Simulation summary

8H-SiC, at 2 GPa by r²SCAN+D4 (remark: without LO-TO splitting) → highest zone-center phonon frequency 980 cm-1; vs observed: SiC (3C (zinc blende), F-43m) at ambient pressure: highest zone-centre phonon 797.5 cm⁻¹ (292 K, FTIR reflectance)
BiPS4 (Ibca) by hybrid DFT (HSE06) → formation energy -0.34 eV/atom
ZrIrB4 (Pbam) by DFT (r2SCAN) → nearest neighbours (B–B) 1.69 Å, nearest neighbours (Ir–B) 2.21 Å, nearest neighbours (Zr–B) 2.55 Å
CoPt3Ni2Si6 (P4mm), Fe substituting for Ni (site 1 of 2), 1 in 8 by AM05 (remark: doubtful: it includes the strain energy of another functional's geometry) → substitution energy -0.04 eV
Ta2W3Ti2 (R-3m) by DFT (PBEsol) → volume 16.1 Å³/atom
ordered Zr0.8Ti0.2N (I4/m) by DFT (r2SCAN) → elastic constant (C16) 34.5 GPa
Fm-3m CsH(100) on P4mm PbTiO3(100) by r²SCAN+rVV10 with HSE06 band edges → valence offset (film less substrate) 0.686 eV, conduction offset (film less substrate) 1.05 eV
Cs2TeO3 (P321) by DFT (r2SCAN) → bulk modulus 21 GPa